Simulation summary

* hexagonal W2SrP2 [P-6m2]: DFT-PBE net moment 0.0 μB per atom
* orthorhombic HgCl2 [Pnma]: rev-vdW-DF2 volume 27 Å³ per atom [experiment: volume 27.37 Å³/atom (diffraction)]
* orthorhombic WTaB2 [Amm2], wavelength: 633, thickness: 10: r2SCAN, from the optical spectrum plasma energy of the free electrons 6.54 eV
* monoclinic V3Mn3O8 [C2/m]: DFT-r2SCAN volume 11 Å³ per atom